Q: What does r2SCAN+rVV10 give for amorphous As39Se42S19 (remark: a learned potential made the glass)?
A: The mass density ρm is 4.03 g/cc.

Q: What does r2SCAN meta-GGA give for cubic caesium tin chloride?
A: The crystallographic density Dx is 3.453 g/cc, the average nearest-neighbor distance ⟨dNN⟩ is 3.012 Å, the unit-cell parameter a is 5.563 Å and the average of the 6 shortest interatomic distances from the Sn site is 2.782 Å.
As measured, it has a = 5.504 Å (diffraction). As measured, CsSnCl3 (monoclinic, P21/c) has a density of 3.45 g/cm³ (single crystal, directly measured density).

Task: estimate the r2SCAN+rVV10 result for glassy Sb₂₅Te₃₈Se₃₇ (at.%) (remark: a learned potential made the glass).
Answer: dens. 5.446 g/cc, modulus of elasticity 19.737 GPa, mean coordination number 2.450, bond length averaged over all bonds 2.717 Å and ΔEf -0.052 eV atom⁻¹

Task: estimate the r2SCAN meta-GGA result for Ti4RuGe (I422).
Answer: crystallographic density Dx 6.25 g/cc, E_compound − E_competing phases 201 meV per atom, crystal binding energy relative to isolated atoms 5.24 eV atom⁻¹ and D(EF) 0.83 per eV per atom

Task: estimate the HSE06 hybrid DFT result for Be₂CdPbSe₄ (I-4).
Answer: crystallographic density Dx 5.693 g/cc, average nearest-neighbor distance ⟨dNN⟩ 2.388 Å, unit-cell parameter a 6.042 Å, unit cell dimension c 10.44 Å and average of the 4 shortest interatomic distances from the Pb site 2.918 Å

Task: estimate the r2SCAN meta-GGA result for Fe₂SBr₂ (C2).
Answer: crystallographic density Dx 4.56 g/cc, E_compound − E_competing phases 26 meV per atom and crystal binding energy relative to isolated atoms 3.62 eV atom⁻¹

Task: estimate the r2SCAN+rVV10 result for AgCu₂AsTe₄ (I-4).
Answer: crystallographic density Dx 6.16 g/cc, E_compound − E_competing phases 51 meV per atom, crystal binding energy relative to isolated atoms 3.07 eV atom⁻¹ and D(EF) 0.35 per eV per atom

Q: What does r2SCAN meta-GGA give for VCr (Imma)?
A: The crystallographic density Dx is 6.79 g/cc.

Q: What does r2SCAN meta-GGA give for kesterite Ag₂ZnSiS₄?
A: The crystallographic density Dx is 4.37 g/cc, the E_compound − E_competing phases is -16 meV per atom and the crystal binding energy relative to isolated atoms is 3.58 eV atom⁻¹.
When Ag2ZnSiS4 (monoclinic, Pc) is measured, the density is 4.366 g/cm³ (calculated from X-ray cell).

Task: estimate the r2SCAN+rVV10 result for SnW₂O₈ (C2/c).
Answer: crystallographic density Dx 7.43 g/cc, E_compound − E_competing phases 115 meV per atom and crystal binding energy relative to isolated atoms 6.03 eV atom⁻¹

Q: What does r2SCAN meta-GGA give for melt-quenched amorphous Fe₆₄Zr₁₇Si₁₉ (at.%) (remark: a learned potential made the glass)?
A: The mass density ρm is 6.86 g/cc.

Task: estimate the DFT (PBEsol) result for Nb₃Co₃Ge₂Si (P-62m).
Answer: crystallographic density Dx 8.579 g/cc, average nearest-neighbor distance ⟨dNN⟩ 2.438 Å, unit-cell parameter a 6.191 Å, unit cell dimension c 3.666 Å and average of the 12 shortest interatomic distances from the Co site 2.653 Å

Q: What does r2SCAN meta-GGA give for LaMn₃AlN₄ (P-1)?
A: The crystallographic density Dx is 5.85 g/cc, the E_compound − E_competing phases is 50 meV per atom and the crystal binding energy relative to isolated atoms is 5.03 eV atom⁻¹.

Q: What does rev-vdW-DF2 give for NaHfS₂ (P6₃/mmc)?
A: The crystallographic density Dx is 5.71 g/cc, the E_compound − E_competing phases is 45 meV per atom and the D(EF) is 0.57 per eV per atom.

Task: estimate the r2SCAN meta-GGA result for La₆ZnIn₂ (P-62m).
Answer: crystallographic density Dx 6.40 g/cc

Task: estimate the a learned potential result for glassy (Al₂O₃)₀.₃₄₄(SiO₂)₀.₄₇₃(Sc₂O₃)₀.₁₂₂(La₂O₃)₀.₀₆₁.
Answer: dens. 3.135 g/cc, atomic number density ρ0 76.359 atoms/nm³ and average cation coordination number 4.657

Task: estimate the r2SCAN+rVV10 result for glassy Ge₄₆Se₅₄ (at.%) (remark: a learned potential made the glass).
Answer: dens. 4.666 g/cc, modulus of elasticity 26.624 GPa, mean coordination number 2.887, bond length averaged over all bonds 2.462 Å and ΔEf -0.146 eV atom⁻¹